crystal & symmetry & system & experimental value & theory & remark & result \\
\hline
W3Se2Te4 & P-6m2, #187 & - & - & HSEsol & - & computed widest gap in the density of states around EF 0.645 eV; computed highest occupied to lowest unoccupied eigenvalue gap 0.645 eV \\
spinel magnesium orthogermanate & - & - & highest zone-centre phonon = 777 cm⁻¹ (powder, Raman) & BLYP & without LO-TO splitting & ω_max(Γ) 700 1/cm \\
Ca2Ga2O5 & Ima2, #46 & (0 1 0) surface plane, terminated by half a layer of O over O & - & r2SCAN & - & change in distance of the outermost O atoms from the slab midplane on relaxation -0.32 Å \\
gamma-germanium(IV) nitride & Fd-3m, #227 & - & - & HSE06 & - & computed band gap Eg 3.44 eV \\
FeInCr2O8 & C2/m & - & - & r²SCAN+U & - & Bader partial charge averaged over Fe sites 1.91 e; Bader partial charge averaged over In sites 2.05 e; Bader partial charge averaged over Cr sites 2.13 e; Bader partial charge averaged over O sites -1.03 e \\
ordered Cd0.5Zn0.5S & P3m1, #156 & (0001) plane strained biaxially by -2% & - & LDA & - & hole effective mass (harmonic mean over directions) 0.434 m0; strain-induced change in total energy 6.406 meV/atom; average of the two in-plane principal stresses (tension taken as positive) -2.432 GPa \\
CuTiPS5 & P-1 & - & - & HSE06 & - & computed lowest direct bandgap 1.43 eV; computed band gap in the presence of spin-orbit coupling 1.40 eV \\
LaNi2P4 & I4/mmm, #139 & - & - & r2SCAN & - & average Bader volume of La 21.6 Å3; average Bader volume of Ni 12.8 Å3; average Bader volume of P 17.3 Å3 \\
WIr5Ga4 & P4/mmm & - & - & r2SCAN & - & hyperbolic bandwidth 0.00 eV; average interband dielectric loss factor ε″ over the 800–2500 nm band 39 \\
CuPt-ordered Ga0.5Al0.5As & R3m, #160 & - & - & r²SCAN + SOC & - & intrinsic σ/τ along the a axis at 900 K 0.0025 ×10¹⁸ per Ω m s; ratio of c-axis electrical conductivity to relaxation time at 900 K without doping 0.0016 ×10¹⁸ per Ω m s \\
Pb3C2Ge & Cm & - & - & BEEF-vdW & - & density of states within about 0.4 eV of the Fermi energy 0.215 states/eV per atom \\
Ba(IO3)2·H2O & C2/c, #15 & - & - & r2SCAN & - & crystal cohesive energy 3.55 eV per atom \\
Fe6CoGe & P4/mmm & - & - & r2SCAN & - & absorptive part of the interband relative permittivity at 0.5 eV 49; absorptive part of the interband relative permittivity at 0.75 eV 42; absorptive part of the interband relative permittivity at 1 eV 38; absorptive part of the interband relative permittivity at 1.25 eV 33; absorptive part of the interband relative permittivity at 1.5 eV 26; absorptive part of the interband relative permittivity at 2 eV 20 \\
RbAg2BiCl6 & R3 & - & - & r²SCAN+rVV10 & - & electron density-of-states effective mass 2.0 m0; effective density of states at the conduction band edge at 300 K 7.1e+19 per cm³; energy separation to the next conduction band 0.43 eV; hole eff. mass 1.6 m0; effective hole mass for density of states calculations 6.3 m0; Nv at 300 K 3.9e+20 per cm³ \\
Ti5Ni3 & P4/mmm, #123 & (001) plane strained biaxially by -2.4% & - & MS0 & - & density of states within about 0.2 eV of the Fermi energy 0.931 states/eV per atom \\
SnC6P2H18Cl4 & P2_1/c, #14 & (1 1 0) surface plane & - & r²SCAN+rVV10 & - & surface energy γ 0.16 J/m² \\